Simulation summary

La6CoNiAg2 (R-3) by r²SCAN => Ag-site V_zz -6.50 ×10²¹ V/m², EFG asymmetry parameter η at the Ag site 0.00
PbLa7GaAl7O24 (P1) by r2SCANh => bandgap calculated with spin–orbit coupling (SOC) 1.72 eV, energy relative to the most stable decomposition products 34 meV/atom
KCuCrF6 (P21/c) by r2SCAN+U => compression modulus 48 GPa
Heusler AlCo₂Ti by PBEsol => electronic DOS in a window of about ±0.2 eV centered on the Fermi energy 0.534 states/eV per atom, mean Fermi velocity ⟨v_F⟩ 2.753 10⁵ m/s, near-E_F spin polarization 48.91 %, max. atomic spin moment m_s 0.569 μ_B; vs experiment: ordered moment 0.35 μB (for Co)
AgMgSn2Se4 (P2/m) by r²SCAN => E_form -0.60 eV/atom
Mg6Rh5Pd (Cmmm) by r²SCAN => plasma frequency 6.00 eV, Fermi velocity v_F (rms) 6.88 ×10⁵ m/s, resistivity–mean free path product (ρλ) 9.76 ×10⁻¹⁶ Ω m², smallest intraband plasma frequency 5.85 eV, ħω_p (max) 6.22 eV, ρλ product along the best axis 9.17 ×10⁻¹⁶ Ω m²
orthorhombic C₆GdN₉ (#63) by r²SCAN => Curie temperature 0.25 K, mean-field estimate of the ordering temperature 0.35 K, T_CW 0.35 K, magnon bandwidth 0.063 meV, spin-wave stiffness constant D 0.15 meV Å², exchange stiffness constant A_ex 0.00 pJ/m
monoclinic TaW (#11) by r²SCAN => ratio of absorption cross-section to particle volume for a small sphere suspended in water at wavelengths of 400 to 700 nm 13 μm²/μm³, ratio of absorption cross-section to particle volume for a small sphere suspended in water at wavelengths of 700 to 1350 nm 5.0 μm²/μm³
trigonal Cl₆CsGeSc (#149) by r2SCAN+rVV10 => per-atom electron population of the occupied Cl(3p) states 5.5, DOS-weighted average of E − E_VBM over occupied Cl 3p states -2.37 eV
tetragonal Ag₄Al₃Ca₂In (#115) by r²SCAN (remark: metallic, and in good metals electrons carry most of the heat) => Pugh's ratio B/G 3.19, v_l 4.15 km/s, transverse speed of sound 1.95 km/s, mean sound speed 2.19 km/s, Debye temperature 235 K, minimum lattice thermal conductivity 0.58 W/m-K
CH5NSe2 (Pc), at 4 GPa by LDA => average volume per atom 11.0 A^3/atom
TaCuSi2 (P4/nmm) by r²SCAN => electronic DOS in a window of about ±0.2 eV centered on the Fermi energy 0.169 states/eV per atom
tetragonal As₄CdGe₂Zn (#82) by AMSET without the carriers' screening of phonons (r2SCAN's bands fitted to HSE06's, with spin-orbit coupling) => hole mobility at 600 K (AMSET) 159 cm² V⁻¹ s⁻¹, p-type Seebeck coefficient S (10¹⁹ cm⁻³, 600 K, AMSET) 358 μV K⁻¹, AMSET-calculated p-type mobility at 600 K along the axis with the second-highest mobility 149 cm² V⁻¹ s⁻¹, polar optical phonon scattering rate of holes in the pure crystal at 600 K 21.8 per ps, POP share of the total hole scattering rate at 600 K (pure crystal) 86 %, σ (p = 10¹⁹ cm⁻³, 600 K, AMSET) 166 S/cm
orthorhombic InK₄NaS₄ (#23) by r2SCAN+rVV10 => magnetic moment per atom 0.00 μB/atom
monoclinic NbP₄Rb₅Sr (#9) by r2SCAN+rVV10 => E_form -0.73 eV/atom
tetragonal Pt₂RuTa (#123) by r²SCAN => reflectance (λ = 450 nm) 60 %, reflectance (λ = 550 nm) 61 %, reflectance (λ = 633 nm) 62 %, reflectance (λ = 650 nm) 61 %
tetragonal ordered W₄.₇₅Mo₀.₂₅Si (#99) by r²SCAN => modulus of elasticity in shear 167.9 GPa, E 424 GPa
Hf3TaC4 (Pm-3m) by r²SCAN => modulus of elasticity in shear 215 GPa, E 509 GPa
Fe2O(CO3)2 (C2/c) by r2SCAN+U+rVV10 => electron effective mass along a 9.0 m₀, electron effective mass m_e* along the b direction 21 m₀
tetragonal C₂Cr₂N₃Ti₃ (#107) by PET-OMat-S (machine-learned potential) => single-crystal elastic constant C44 111.6 GPa, ν_H 0.244, longitudinal acoustic velocity (polycrystalline average) 8.561 km/s, transverse acoustic velocity v_T in polycrystalline form 4.983 km/s, θ_D^el 778.2 K
triclinic Br₈CsSn₂V (#2) by HSE06 => max. abs. magnetic moment per V atom (within atomic spheres) 1.84 μ_B
monoclinic FMn₃O₅ (#10) by r2SCAN+U => ρλ along the worst axis 61.8 ×10⁻¹⁶ Ω m², current spin polarization 100 %
tetragonal MnSi₃V₄ (#140) by r²SCAN => magnitude of C_Q(Mn) 35.8 MHz, highest-frequency Mn NQR line 9.90 MHz
Cr3Si-type AlNb₃, substitutional Au impurity at the Al site, 1 in 8 by r2SCAN+SOC => electronic DOS in a window of about ±0.4 eV centered on the Fermi energy 1.125 states/eV per atom